Simulation summary

Compound, Symmetry, Case, Functional, Volume per atom [Å^3/atom], observed
BaCa3O4, I4/mmm, -, hybrid DFT (HSE06), 15.9, -
bct Sn, I4/mmm, -, DFT (r2SCAN), 27.1, volume 29.51 Å³/atom (diffraction)
β-AgI, -, P = 4 GPa, DFT (PBE), 32.4, AgI (P63mc) at ambient pressure: volume 34.03 Å³/atom (diffraction)
XA-type Fe₂NiAl, -, -, DFT (PBE), 11.8, -
3C-SiC, -, P = 3 GPa, DFT (PBE), 10.3, SiC (F-43m) at ambient pressure: volume 10.35 Å³/atom (diffraction)
Ag₂MnF₆, P3̄1m, -, r2SCAN+U, 13.7, -
OsSe₂, P4₂/mnm, -, SevenNet-l3i5 (machine-learned potential), 20.7, OsSe2 (Pa-3): volume 17.52 Å³/atom (diffraction)
B2 LuAu, Pm-3m, -, DFT (PBEsol), 21.0, volume 21.35 Å³/atom (diffraction)